DFT results

- Zn4CuAg3 (space group R-3m): optPBE-vdW density of states within about 0.4 eV of the Fermi level 0.276 states/eV per atom, energy of mixing from ZnAg and ZnCu in the Fd-3m structure 20.09 meV/atom
- Hf2Mg2Sc3 (space group Cmmm): r²SCAN states at the Fermi level 0.64 per eV per atom
- InZnSbF6 (space group P3): r²SCAN+rVV10 elastic constant (C15) -4.0 GPa
- Ra2Sb2Te3 (space group R-3m): HSE06 (remark: without spin-orbit coupling) calculated band gap 0.0 eV
- Ti2ZnLa2O8 (space group P-4m2), electron transport: r²SCAN + SOC highest power factor over relaxation time (300 K) 9.1 ×10¹⁰ W/(m K² s), highest power factor over relaxation time (600 K) 17 ×10¹⁰ W/(m K² s), highest power factor over relaxation time (900 K) 25 ×10¹⁰ W/(m K² s)
- AlLiSi4O10 (space group P2/c): r²SCAN volume 13 Å³/atom; vs lab value: volume = 13.25 Å³/atom (diffraction)
- InCdCsP2 (space group C2/m): PBEsol+D3 calculated band gap 0.5 eV
- CuZrGe2 (space group P4/nmm), Ni-for-Cu substitution (Ni_Cu), 1 out of 8: PBEsol substitution energy -0.2 eV
- C16H19BrO3S (space group P-1): r²SCAN+rVV10 mean electron mass 3.20 m_e
- Fd-3m Si(100) on Ibam SiS2(010), fit 2: r²SCAN+rVV10 work of separation 0.258 J/m², shortest distance across 2.65 Å, interface dipole 0.541 eV
- hexagonal Ta4AlC3(0001) covered by tetragonal CuMnAs(110): r²SCAN+rVV10 work of separation 3.35 J/m², shortest distance across 2.61 Å, contact potential -0.79 eV
- ordered Ba1.5Sr0.5ZnWO6 (space group R3m), F-for-O substitution (F_O), 9b lattice site, (x, y, z) = (0.17, 0.83, 0.58), growth limit where this defect forms most easily: r²SCAN with HSE06 band edges (remark: further charges may be stable) formation energy with Fermi level in mid gap -0.24 eV
- NaNiH3 (space group Pm-3m): r²SCAN vibrational free energy (50 K) 130 meV/atom, vibrational free energy (100 K) 129 meV/atom, vibrational free energy (200 K) 123 meV/atom, vibrational free energy (298 K) 113 meV/atom, vibrational free energy (600 K) 58 meV/atom, vibrational free energy (1000 K) -60 meV/atom
- PbZnSi4N2 (space group P-6m2): r²SCAN-L calculated band gap 0.0 eV
- Sn2BaTe3(11-20) surface (space group P-3m1), 9.2 Å thin film: mBEEF surface electron affinity 2.9 eV
- ordered Ga0.6In0.4As0.8Sb0.2 (space group Imm2): PET-MAD-S 1.6 (machine-learned potential) lowest optical phonon at the zone centre (negative if imaginary) 43.01 cm⁻¹